DFT results

* copper indium hafnium sulfide CuInHfS4 (Imma, No. 74), H interstitial (H_i), in the growth limit that most favours this defect: r²SCAN with HSE06 band edges E_f(q = +1, EF = E_VBM) 0.50 eV, E_f(q = -1, EF = E_VBM) 2.80 eV
* strontium cobaltite (Cmc21, No. 36): r²SCAN+U V/N 11.4 Å³ per atom; vs measured: SrCoO3 (Pm-3m): volume 11.23 Å³/atom (diffraction)
* stibivanite (VSb2O5) (C2/c, No. 15): hybrid DFT (HSE06) maximum absolute local magnetic moment on V (atomic-sphere integration) 0.69 μ_B, maximum absolute local magnetic moment on O (atomic-sphere integration) 0.10 μ_B
* MgTiRhAl intermetallic (F-43m, No. 216): TM harmonic mean of the directional hole effective masses 1.030 m_0